Y2Zn3Al (space group Cm, #8) / PET-OMAD-S (machine-learned potential) (remark: without LO-TO splitting) / maximum zone-center phonon frequency (no LO-TO splitting) 298 cm^-1
RbCdNpTe3 (space group P21/m) / r2SCAN+rVV10 / μ0M 0.21 T
non-crystalline WB (atomic ratio W:B = 63:37) / r²SCAN (remark: a learned potential made the glass) / constant-volume specific heat (harmonic approximation, 100 K) 0.0972 J/(g K) / constant-volume specific heat (harmonic approximation, 150 K) 0.125 J/(g K) / constant-volume specific heat (harmonic approximation, 200 K) 0.145 J/(g K) / constant-volume specific heat (harmonic approximation, 250 K) 0.159 J/(g K) / constant-volume specific heat (harmonic approximation, 300 K) 0.169 J/(g K) / constant-volume specific heat (harmonic approximation, 400 K) 0.183 J/(g K)
Cu2FeBr4 (space group I-42m, #121) / r2SCAN+U+rVV10 / hull distance 90 meV atom⁻¹ / volumetric mass density 4.78 g cm⁻³
MgZr(PO4)2·4H2O (space group P-1, #2) / r²SCAN / modulus of elasticity in shear 30.7 GPa / E 74.9 GPa / negative ratio of transverse to axial strain 0.22 / volumetric mass density 2.66 g cm⁻³ / bulk modulus (K) 42.0 GPa / universal anisotropic index 0.93
Cs2LaGdS4 (space group P-3m1, #164) / r2SCAN+rVV10 / density of states effective mass for electrons 1.3 m0 / electron effective density of states (Nc) at 300 K 3.5e+19 per cm³ / E(next same-spin CB) − E(lowest CB) 0.02 eV / mh* 2.7 m0 / mdh* 4.4 m0 / hole effective density of states (Nv) at 300 K 2.3e+20 per cm³
palladium silicide (0001) on LaCu2(0001) / r2SCAN+rVV10 / ideal work of separation (W_sep) 2.92 J/m2 / shortest film–substrate distance 2.24 Å / work function of the film minus that of the substrate 0.348 eV
Sr2Ti3O8 (space group C2/m, #12), Nb_{Ti}, Wyck. 4h, x/a = 0, y/b = 0.27, z/c = 0.5 / DD-RSH-CAM (remark: further charges may be stable) / E(+/0) - E_VBM 4.45 eV
Nb (space group Cccm, #66) / PBEsol / volume per atom 17.9 Å3/atom [experimental value: Nb (Im-3m): volume = 17.98 Å³/atom (diffraction)]
BHSe (space group C2/m) / r2SCAN+rVV10 / b-axis electron effective mass 0.18 m0 / conduction-band effective mass along the [101] axis 1.2 m0 / me* at 23° from c 2.2 m0
IrSi (space group P21/c, #14), biaxial ε∥ = -1.2%, (001) plane / PET-OMat-S (machine-learned potential) / volume per atom 14.0 Å3/atom [experimental value: unstrained IrSi (Pnma): volume = 13.99 Å³/atom (diffraction)]
SnSbO4 (space group Cmmm, #65) / r²SCAN / vibrational free energy at 50 K 62 meV atom⁻¹ / vibrational free energy at 100 K 61 meV atom⁻¹ / vibrational free energy at 200 K 51 meV atom⁻¹ / vibrational free energy at 298 K 33 meV atom⁻¹ / vibrational free energy at 600 K -57 meV atom⁻¹ / vibrational free energy at 1000 K -233 meV atom⁻¹
RbF2 (space group I4/mmm) / r²SCAN (remark: without LO-TO splitting) / maximum zone-center phonon frequency (no LO-TO splitting) 418 cm^-1
Te (space group Pnnm, #58) / r2SCAN+rVV10 / bare intraband plasma frequency ħω_p 6.81 eV / lowest of the three principal unscreened plasma energies 1.76 eV / energy of the lowest-lying plasmon 5.72 eV / solar absorptance αs (opaque) 37 % / hyperbolic spectral bandwidth Δ(ħω) 1.41 eV
Sr2CeTa2N6 (space group I4/mmm, #139) / r2SCAN + SOC / r2SCAN band gap with spin-orbit coupling 1.11 eV
HfMn2Ge2 (space group I4/mmm, #139) / r²SCAN / Ge 4p orbital occupancy per atom 3.1 / Ge 4p-band center vs. EF (occupied states) -4.04 eV
Na2AgHgF8 (space group P-1) / r²SCAN / CBM effective mass 14.00 m0
BaPO3F (space group P21/c, #14) / r²SCAN / highest LO frequency of the IR-active modes 1220 cm^-1
Ag3Zn7Al (space group P3m1, #156) / r²SCAN / Vzz(Ag) 5.98 ×10²¹ V/m² / quadrupole asymmetry parameter for silver 0.80 / Vzz(Al) -1.05 ×10²¹ V/m² / quadrupole asymmetry parameter for aluminum 0.00 / Al quadrupolar coupling constant CQ (absolute value) 3.72 MHz / highest NQR transition frequency for Al 1.12 MHz
CeAsO4 (space group P21/c, #14) / HSE06 / magnitude of the largest Ce magnetic moment within atomic spheres 0.95 Bohr magnetons
InGa2N2Sb (space group Imm2, #44) / HSE06 / density of electronic states g(E) within roughly 0.4 eV on either side of the Fermi level 0.144 states/eV per atom
BaHf2CuAs4 (space group Cmcm, #63) / r²SCAN / DOS at EF with SOC 0.30 per eV per atom
Cd2HgZnTe4 (space group Cm, #8) / PBEsol / CBM effective mass 0.03 m0
CaLaNiRh (space group Amm2, #38) / r²SCAN / minimum nickel–rhodium bond distance d_min 2.50 Å / minimum lanthanum–nickel bond distance d_min 3.00 Å / minimum calcium–nickel bond distance d_min 3.02 Å
V2Ru (space group P-3m1, #164) / PBEsol (remark: without LO-TO splitting) / maximum zone-center phonon frequency (no LO-TO splitting) 289 cm^-1
β′-AgZn / isotropic Eliashberg theory in r2SCAN / Tc (isotropic Migdal–Eliashberg) 0.1 K
LaY2N3 (space group C2/m, #12) / r2SCAN shifted to the HSE06 gap / refractive index n for 589 nm light polarised at 38° to the c axis 2.81 / refractive index along the b axis at 589 nm 2.81 / n (λ = 589 nm, E at 18° to a) 2.84
Ta3SnB (space group Cmcm) / r²SCAN / formation enthalpy -0.26 eV atom⁻¹
Mg(VO)2(PO4)2·4H2O (space group I4/m, #87) / r2SCAN+U / hull distance 0.0 meV atom⁻¹ / volumetric mass density 2.66 g cm⁻³
BaMgAsH (space group P4/nmm, #129) / HSE06 / volume per atom 23.0 Å3/atom
TiGeWO6 (space group Cmmm) / r2SCANh / computed band gap 0.98 eV
KBiCuBr6 (space group C2, #5) / r2SCAN+rVV10 / mh* (∥ b) 6.6 m0 / hole effective mass mh* at 3° to the [10−1] axis 7.0 m0 / hole effective mass along [101] 9.8 m0